DFT results

## gallium aluminum oxide GaAlO3 (space group R3m, no. 160)
r2SCAN results
formation energy: -2.65 eV/atom

## La4Pd2Zn2BC (space group I4/mmm)
r2SCAN results
formation energy: -0.33 eV/atom

## molybdenum rhodium phosphide MoRhP (space group P-62m, no. 189)
r2SCAN results
formation energy: -0.62 eV/atom

## TiMnPtAl intermetallic (space group F-43m, no. 216)
r2SCAN results
formation energy: -0.71 eV/atom

## copper nickel selenide CuNi3Se8 (space group C2/m, no. 12)
r2SCAN results
formation energy: -0.24 eV/atom

## barium manganese tantalum oxide BaMnTaO5 (space group C2/m, no. 12)
r2SCAN+U results
formation energy: -2.96 eV/atom

## lead tin magnesium selenide PbSnMgSe3 (space group I4mm, no. 107)
HSE06 results
formation energy: -0.75 eV/atom

## MoTaS2Se2 (space group P-6m2, no. 187)
optB88-vdW results
remark: doubtful: it includes the strain energy of another functional's geometry
formation energy: -0.97 eV/atom

## zirconium tin sulfide ZrSn3S8 (space group P3m1, no. 156)
LDA results
remark: doubtful: it includes the strain energy of another functional's geometry
formation energy: -0.79 eV/atom

## francium beryllium hydride Fr2BeH4 (space group Pnma, no. 62)
r2SCAN results
formation energy: -0.33 eV/atom

## YNiIn (space group P-62m)
LDA results
remark: doubtful: it includes the strain energy of another functional's geometry
formation energy: -0.53 eV/atom

## PbxHg1−xTe (x = 0.867) (space group Fm-3m, no. 225), random solid solution
r2SCAN+rVV10 results
formation energy: -0.42 eV/atom

## LaMg2Zn3 intermetallic (space group P6/mmm, no. 191)
r2SCAN results
formation energy: -0.23 eV/atom

## beta-K3AlF6 (space group I4/m)
r2SCAN results
formation energy: -3.45 eV/atom
lab value: K3AlF6 (tetragonal, I41/a): formation enthalpy = -3326.3 kJ/mol (298 K)

## calcium molybdenum fluoride CaMoF5 (space group P2_1/c, no. 14)
r2SCAN+U results
formation energy: -3.38 eV/atom

## SrPdCu4 (space group P-6m2)
r2SCAN results
formation energy: -0.19 eV/atom

## Ba5InAl5 (space group P-6m2)
r2SCAN results
formation energy: -0.35 eV/atom

## BaSrLa2Ni2O8 (space group Amm2)
PBEsol results
formation energy: -2.41 eV/atom

## sodium lithium iridium oxide Na2Li2IrO4 (space group C2/m, no. 12)
PBEsol results
formation energy: -1.44 eV/atom

## MoRuNiAl intermetallic (space group F-43m, no. 216)
r2SCAN results
formation energy: -0.24 eV/atom

## PbFCl-type LaOCl
vdW-DF3-opt2 results
formation energy: -3.42 eV/atom
lab value: formation enthalpy = -1018.8 kJ/mol (tetragonal, 298 K)

## potassium cerium magnesium selenide K3Ce3MgSe8 (space group R-3m, no. 166)
r2SCAN+rVV10 results
formation energy: -1.76 eV/atom

## rubidium cadmium phosphide RbCdP (space group P-6m2, no. 187)
r2SCAN+rVV10 results
formation energy: -0.44 eV/atom

## barium gallium silicide BaGa3Si (space group I4mm, no. 107)
MS0 results
formation energy: -0.34 eV/atom

## LiNO2·H2O (space group P2_1/c, no. 14)
r2SCAN+rVV10 results
formation energy: -1.05 eV/atom
lab value: formation enthalpy = -676.1 kJ/mol for LiH2NO3 (298.15 K, National Bureau of Standards evaluation of thermochemical measurements)

## Gd2CF2 (space group P-3m1, no. 164)
r2SCAN results
formation energy: -2.59 eV/atom

## V2BN (space group Cmcm, no. 63)
r2SCAN results
formation energy: -1.09 eV/atom

## Ca2MnGaO5 (space group Pnma)
r2SCAN+U results
formation energy: -2.69 eV/atom

## BiF3 (space group Imm2)
r2SCAN+rVV10 results
formation energy: -2.62 eV/atom
lab value: BiF3 (phase not stated): formation enthalpy = -900 kJ/mol (298 K)

## CuAuO2 (space group C2/m)
r2SCAN results
formation energy: -0.46 eV/atom

## Sn3Te4 (space group R-3m)
r2SCAN+rVV10 results
formation energy: -0.25 eV/atom

## MnW5 (space group Cmmm), spins ferromagnetic
TM results
remark: doubtful: it includes the strain energy of another functional's geometry
formation energy: 0.09 eV/atom